Simulation summary

Calculations on tetragonal ordered Cd0.8Zn0.2Se (space group I-4m2, no. 119) with N12 yield a lowest zone-center optical phonon frequency (negative if imaginary) of -53.07 cm^-1.
With DFT (r2SCAN), we obtain for alpha-quartz SiO2 (space group P3221) a lowest zone-center optical phonon frequency (negative if imaginary) of 129.8 cm^-1, a Tr(κL)/3 at room temperature of 7.169 W/m-K, a lattice thermal conductivity perpendicular to the c axis at room temperature of 5.591 W/m-K, a phonon thermal conductivity along the c-axis at room temperature of 10.32 W/m-K and an orientation-averaged phonon thermal conductivity at room temperature for isotopically pure material of 7.186 W/m-K. As measured, it has a thermal conductivity of 9 W/(m K) (quartz), a thermal conductivity of 7.2 W/(m K) (in the basal plane, 295 K, lock-in micro-thermography) and a thermal conductivity of 10 W/(m K) (quartz, single crystal, along c, 300 K).
With PET-OMat-S (machine-learned potential), we obtain for tetragonal Zr3RuZn2 (space group P4/mmm, no. 123) a lowest zone-center optical phonon frequency (negative if imaginary) of 78.93 cm^-1.
Calculations on orthorhombic GaAlB2P4 (space group Amm2, no. 38) with DFT (PBEsol) yield a lowest zone-center optical phonon frequency (negative if imaginary) of 99.82 cm^-1.
Calculations on MoRh2Cu (space group I4/mmm) with DFT (r2SCAN) yield a lowest zone-center optical phonon frequency (negative if imaginary) of 159.1 cm^-1.
Calculations on RhO2F6 (space group P-1) (at 4 GPa) with rVV10 yield a lowest zone-center optical phonon frequency (negative if imaginary) of 104.2 cm^-1.
Calculations on K2HgBr3Cl (space group Cm) with DFT (r2SCAN) yield a lowest zone-center optical phonon frequency (negative if imaginary) of 21.31 cm^-1, a mean high-frequency relative permittivity of 3.196 and a direction-averaged n(0) of 1.788.
With PET-OMat-S (machine-learned potential), we obtain for orthorhombic FeCo3Ag (space group Cmcm, no. 63) a lowest zone-center optical phonon frequency (negative if imaginary) of 102.5 cm^-1.
Calculations on monoclinic Cu2HfSe3 (space group P2_1/m, no. 11) with DFT (PBEsol) yield a lowest zone-center optical phonon frequency (negative if imaginary) of 43.48 cm^-1, a Tr(κL)/3 at room temperature of 1.299 W/m-K and an orientation-averaged phonon thermal conductivity at room temperature for isotopically pure material of 1.302 W/m-K.
With DFT (PBEsol), we obtain for cubic ScCu4Cd (space group F-43m, no. 216) (+1.2% biaxial strain in the (110) plane) a lowest zone-center optical phonon frequency (negative if imaginary) of 108.3 cm^-1.
With DFT (r2SCAN), we obtain for rhombohedral NaBiHf2O6 (space group R3, no. 146) a lowest zone-center optical phonon frequency (negative if imaginary) of 100.5 cm^-1, a mean high-frequency relative permittivity of 4.614, a direction-averaged n(0) of 2.148 and a signed birefringence (nε − nω) of -0.082.
Calculations on hexagonal Hf2Al (space group P6_3/mmc, no. 194) with DFT (PBEsol) yield a lowest zone-center optical phonon frequency (negative if imaginary) of 78.81 cm^-1.
With HISS, we obtain for orthorhombic Cu2GeS2Se (space group Imm2, no. 44) a lowest zone-center optical phonon frequency (negative if imaginary) of 72.01 cm^-1.
With GFN1-xTB (tight binding), we obtain for 2H-WSe2 (space group P63/mmc) (+4.5% shear strain between [1-100] and [11-20]) a lowest zone-center optical phonon frequency (negative if imaginary) of 21.86 cm^-1.
Calculations on tetragonal W4Rh (space group I4/mmm, no. 139) with MACE-MPA-0 (machine-learned potential) yield a lowest zone-center optical phonon frequency (negative if imaginary) of 66.91 cm^-1.
With AM05, we obtain for monoclinic lead metaniobate (space group C2/m, no. 12) a lowest zone-center optical phonon frequency (negative if imaginary) of 60.40 cm^-1.
With hybrid DFT (HSE06), we obtain for PdNi2Tl (space group P4/mmm) (remark: doubtful) a lowest zone-center optical phonon frequency (negative if imaginary) of 83.75 cm^-1.
Calculations on monoclinic ordered Sn0.5Ge0.25Si0.25 (space group C2, no. 5) with hybrid DFT (HSE06) yield a lowest zone-center optical phonon frequency (negative if imaginary) of 59.99 cm^-1.
Calculations on rhombohedral B5PAsSb3 (space group R3m, no. 160) (-0.75% biaxial strain in the (10-10) plane) with DFT (PBEsol) yield a lowest zone-center optical phonon frequency (negative if imaginary) of 69.55 cm^-1.
Calculations on trigonal Mg2Al2S3Te2 (space group P-3m1, no. 164) with rVV10 yield a lowest zone-center optical phonon frequency (negative if imaginary) of 31.49 cm^-1.
With PET-OMAD-S (machine-learned potential), we obtain for orthorhombic In2AlBAs4 (space group Amm2, no. 38) (at 2 GPa) a lowest zone-center optical phonon frequency (negative if imaginary) of 37.64 cm^-1.
With PET-OMat-S (machine-learned potential), we obtain for Ca2Cu2Sn (space group Cmmm) (remark: doubtful: it relaxed to a cell whose proportions differ from the given one's by over 8%) a lowest zone-center optical phonon frequency (negative if imaginary) of 84.66 cm^-1.
With DFT (PBEsol), we obtain for orthorhombic Pt2Ni2CuRu3 (space group Fmmm, no. 69) a lowest zone-center optical phonon frequency (negative if imaginary) of 63.19 cm^-1.
With BEEF-vdW, we obtain for rhombohedral Te2P2S (space group R-3m, no. 166) a lowest zone-center optical phonon frequency (negative if imaginary) of -67.69 cm^-1.